Calculated properties

According to PBEsol+DMFT, cubic OTi4 (space group Pm-3m) (on the lattice of Zr4O) has an electronic heat capacity coefficient γ of 16.970 mJ/(mol K²).
At the PBEsol+DMFT level, ZrTiSe4 (space group P2/m) (-3% uniaxial strain along [010]) shows an electronic heat capacity coefficient γ of 1.482 mJ/(mol K²).
At the PBEsol+DMFT level, cubic NiSiTa (space group F-43m) (at 15 GPa) shows an electronic heat capacity coefficient γ of 5.022 mJ/(mol K²).
According to PBEsol+DMFT, L11 CuNi (space group R-3m) has an electronic heat capacity coefficient γ of 9.210 mJ/(mol K²).
At the PBEsol+DMFT level, a monoclinic Mo2V(001) slab (space group C2/m) (8.7 Å film) shows an electronic heat capacity coefficient γ of 7.053 mJ/(mol K²).
At the PBEsol+DMFT level, cubic Co7Ti (space group Fm-3m) (on the lattice of TiRh7) shows an electronic heat capacity coefficient γ of 249.12 mJ/(mol K²).
According to PBEsol+DMFT, a monoclinic Co2Ir3Ru2(100) slab (space group C2/m) (13.0 Å film) has an electronic heat capacity coefficient γ of 39.235 mJ/(mol K²).
According to PBEsol+DMFT, tetragonal Ni3Pd2Rh (space group P4/mmm) has an electronic heat capacity coefficient γ of 33.222 mJ/(mol K²).
According to PBEsol+DMFT, monoclinic Ni3Pt (space group C2/m) has an electronic heat capacity coefficient γ of 48.24 mJ/(mol K²).
At the PBEsol+DMFT level, Ti4NiGaN2 (space group P-6m2) (-1% uniaxial strain along [1-100]) shows an electronic heat capacity coefficient γ of 16.640 mJ/(mol K²).
According to PBEsol+DMFT, hexagonal AuNi3Sn2 (space group P6/mmm) has an electronic heat capacity coefficient γ of 10.770 mJ/(mol K²).
At the PBEsol+DMFT level, Co4PdMn (space group Cm) shows an electronic heat capacity coefficient γ of 68.46 mJ/(mol K²).
At the PBEsol+DMFT level, a tetragonal Al3CoPd2(110) slab (space group P4/mmm) (8.2 Å film) shows an electronic heat capacity coefficient γ of 12.912 mJ/(mol K²).
According to PBEsol+DMFT, hexagonal FeIn3Zr2 (space group P6_3/mmc) (on the lattice of Zr2FeAl3) has an electronic heat capacity coefficient γ of 22.230 mJ/(mol K²).
According to PBEsol+DMFT, hexagonal AlRh3 (space group P6_3/mmc) has an electronic heat capacity coefficient γ of 7.860 mJ/(mol K²).
At the PBEsol+DMFT level, SnV2S5Te (space group P3m1) (+1% biaxial strain in the (0001) plane) shows an electronic heat capacity coefficient γ of 45.990 mJ/(mol K²).
According to PBEsol+DMFT, Zr3NiLiCuAl3 (space group P-62c) (at 3 GPa) has an electronic heat capacity coefficient γ of 11.457 mJ/(mol K²).
At the PBEsol+DMFT level, monoclinic CoIr2Ni (space group C2/m) (+1.5% uniaxial strain along [100], other dimensions held) shows an electronic heat capacity coefficient γ of 35.620 mJ/(mol K²).
According to PBEsol+DMFT, cubic BCo3Sn (space group Pm-3m) has an electronic heat capacity coefficient γ of 8.725 mJ/(mol K²).
According to PBEsol+DMFT, Ag2NiAu (space group P4/mmm) has an electronic heat capacity coefficient γ of 9.916 mJ/(mol K²).
At the PBEsol+DMFT level, hexagonal N2TiW (space group P-6m2) shows an electronic heat capacity coefficient γ of 3.852 mJ/(mol K²).
At the PBEsol+DMFT level, orthorhombic NiTe2 (space group Cmcm) shows an electronic heat capacity coefficient γ of 5.544 mJ/(mol K²). Measurements on NiTe2 (P-3m1) find a Sommerfeld coefficient of 4.59 mJ/(mol K²) (from the low-temperature heat capacity, on a single crystal).
According to PBEsol+DMFT, Cr7Ni (space group Im-3m) has an electronic heat capacity coefficient γ of 20.808 mJ/(mol K²).
At the PBEsol+DMFT level, D022 Al3V shows an electronic heat capacity coefficient γ of 3.048 mJ/(mol K²).